{"compound": "K₂PdSe₂", "space_group": "Immm", "method": "r2SCAN meta-GGA", "electronic permittivity by r2SCAN": 5.87}
{"compound": "KCu₃O₄", "space_group": "P4/mmm", "method": "r2SCAN meta-GGA", "net moment [μB/atom]": 0.0}
{"compound": "OH₂BrCl₃", "space_group": "Cm", "method": "vdW-DF2", "net moment [μB/atom]": 0.0}
{"compound": "Na₃Au", "space_group": "P6₃/mcm", "method": "GGA-PBE", "density [g/cm³]": 3.47, "cohesive energy [eV/atom]": 1.71, "states at Fermi level [per eV per atom]": 0.40}
{"compound": "molybdenum phosphide", "space_group": "P6̄m2", "method": "GGA-PBEsol", "density [g/cm³]": 7.447, "mean distance to the nearest neighbour [Å]": 2.439, "lattice constant a [Å]": 3.208, "lattice constant c [Å]": 3.175, "mean distance from the P site to its 6 nearest neighbours [Å]": 2.439, "measured": "density = 7.34 g/cm³, a = 3.223, c = 3.191 Å (WC type)"}
{"compound": "Hf₃InC", "space_group": "Pm3̄m", "method": "r2SCAN, for the best-conducting or the mean polarisation", "energy of the lowest plasmon for the best-conducting or the mean polarisation [eV]": 16.93}
{"compound": "α-titanium", "system": "(0001) in-plane biaxial strain of +0.8%", "method": "GGA-PBEsol", "lattice constant a [Å]": 2.926, "lattice constant c [Å]": 4.554, "density [g/cm³]": 4.710, "mean distance to the nearest neighbour [Å]": 2.835, "shortest distance from Ti to its first shell of neighbours [Å]": 2.835, "longest distance from Ti to its first shell of neighbours [Å]": 2.926, "measured": "unstrained Ti (α, hcp, P63/mmc): a = 2.95, c = 4.683 Å (commercially pure); unstrained Ti (α, hexagonal, P63/mmc): density = 4.5 g/cm³"}
{"compound": "TaW₃", "space_group": "P4/mmm", "method": "GGA-PBE", "density [g/cm³]": 18.35, "cohesive energy [eV/atom]": 8.42, "states at Fermi level [per eV per atom]": 0.39}
{"compound": "Li₃Fe₃PdO₈", "space_group": "R3̄m", "system": "(0001) in-plane biaxial strain of -1.6%", "method": "r2SCAN meta-GGA", "strain normal to the (0001) plane [%]": 1.032}
{"compound": "LiScB2C2", "space_group": "P-6m2", "method": "r2SCAN meta-GGA", "energy of formation [eV/atom]": -0.5}
{"compound": "LaCdGe", "space_group": "P63mc", "method": "GGA-PBEsol", "density [g/cm³]": 7.268, "mean distance to the nearest neighbour [Å]": 2.844, "lattice constant a [Å]": 4.496, "lattice constant c [Å]": 8.458, "mean distance from the Cd site to its 3 nearest neighbours [Å]": 2.596}
{"compound": "zinc germanate", "space_group": "I4̄2d", "method": "r2SCAN meta-GGA", "hole mass in the heaviest direction [mₑ]": 7.95, "holes' distance to the next band at their edge [eV]": 0.13, "electrons' least distance to the next band, among the states near their edge [eV]": 3.32, "holes' least distance to the next band, among the states near their edge [eV]": 0.00}
{"compound": "CsMn3FeAs3", "space_group": "Pmm2", "method": "r2SCAN+rVV10", "remark": "the magnetic order is undecided", "largest atomic moment [μB]": 3.91, "magnetisation [T]": 0.00, "size of the spin polarisation at Fermi level [%]": 0.0, "lead of parallel spins over the best other order [meV per magnetic atom]": -310}
{"compound": "TaNbMoC2", "space_group": "R3m", "method": "GGA-PBEsol", "lowest optical phonon at the zone centre (negative if imaginary) [cm⁻¹]": 111.6, "resistivity from phonons at 300 K (in the basal plane) [μΩ cm]": 26.84, "resistivity from phonons at 300 K (along c) [μΩ cm]": 18.55, "electron-phonon coupling constant λ": 0.720, "electrons' mean free path at 300 K [nm]": 3.927}
{"compound": "InAlP₂", "space_group": "P3m1", "system": "(0001) in-plane biaxial strain of -1.5%", "method": "GGA-PBE", "computed smallest direct gap [eV]": 1.452, "measured": "Al0.5In0.5P (alloy, F-43m): smallest direct gap = 2.69 eV (film, 5 K)"}
{"compound": "beryllium-doped c-BN grown at 1700 °C (anion share 1) with a doping level of 10^17.1 cm⁻³", "method": "VASP (PBEsol with hybrid band edges)", "acceptor level [eV]": 0.378}
{"compound": "PtNi₃", "space_group": "P4/mmm", "system": "(110) surface, d_slab = 3.7 Å", "method": "PET-OMat-S (machine-learned potential)", "surface energy [J/m2]": 2.1}
{"compound": "sodium tetrathiotantalate", "space_group": "Cmc2₁", "method": "GGA-PBE", "density [g/cm³]": 3.28, "energy above competing phases [meV/atom]": 23, "cohesive energy [eV/atom]": 4.09}
{"compound": "indium monosulfide", "space_group": "R3m", "method": "r2SCAN meta-GGA", "density [g/cm³]": 4.44, "cohesive energy [eV/atom]": 3.38, "measured": "InS (Pnnm): density = 5.18 g/cm³"}
{"compound": "LaCoAlCmO₆", "space_group": "R3", "method": "r2SCAN+U", "energy of formation [eV/atom]": -3.1}
{"compound": "ZrAl", "space_group": "P4/mmm", "method": "GGA-PBE", "energy of formation [eV/atom]": -0.4, "measured": "ZrAl (Cmcm): formation enthalpy = -106 kJ/mol, or -0.5493 eV/atom (Knudsen effusion)"}
{"compound": "HfPtS₂Se₂", "space_group": "Pm", "system": "free-standing 2D crystal, layer count 1", "method": "optB88-vdW", "cleavage energy [J/m2]": 0.4}
{"compound": "KLiSO", "space_group": "P3m1", "method": "revPBE", "hole mass (harmonic mean over directions) [m_e]": 2.238}
{"compound": "NiMnTe", "space_group": "F4̄3m", "method": "GGA-PBE", "density [g/cm³]": 7.42, "energy above competing phases [meV/atom]": 91, "cohesive energy [eV/atom]": 3.78, "states at Fermi level [per eV per atom]": 0.02}
{"compound": "AlCrO₃", "space_group": "R3c", "system": "double counting: following, kelvin: 600", "method": "PBEsol+DMFT at 600 K, paramagnetic", "paramagnet's largest lasting local moment along one axis by DMFT [μB]": 2.9, "largest instantaneous local moment along one axis by DMFT [μB]": 3.08}
{"compound": "CuAlSbI", "space_group": "R3m", "method": "HSE06 hybrid DFT", "net moment [μB/atom]": 0.0}
{"compound": "half-Heusler LiMgBi", "method": "r2SCAN meta-GGA", "density [g/cm³]": 5.13, "energy above competing phases [meV/atom]": -80, "cohesive energy [eV/atom]": 2.40}
{"compound": "potassium molybdate", "space_group": "Fd3̄m", "method": "HSE06 hybrid DFT", "computed least direct gap [eV]": 6.18}
{"compound": "HfVRe", "space_group": "Imma", "system": "uniaxial strain ε = +1% along [100]", "method": "GGA-PBEsol", "longest distance from V to its first shell of neighbours [Å]": 2.606, "mean transverse strain [%]": -0.308}
{"compound": "Np3Pd2As2Te", "space_group": "R-3m", "method": "GGA-PBE", "volume [Å³/atom]": 23}
{"compound": "half-Heusler lithium zinc nitride", "method": "GGA-PBEsol", "Poisson's ratio (Hill average)": 0.206, "longitudinal speed of sound in a polycrystal [km/s]": 7.091, "transverse speed of sound in a polycrystal [km/s]": 4.317, "elastic Debye temperature [K]": 670.4}
{"compound": "Nb₄SSe₇", "space_group": "P3m1", "method": "PBE+D3(BJ)", "lattice constant a [Å]": 3.403, "lattice constant c [Å]": 24.34, "density [g/cm³]": 6.506, "mean distance to the nearest neighbour [Å]": 2.568, "shortest distance from Nb to its first shell of neighbours [Å]": 2.469, "longest distance from Nb to its first shell of neighbours [Å]": 2.600}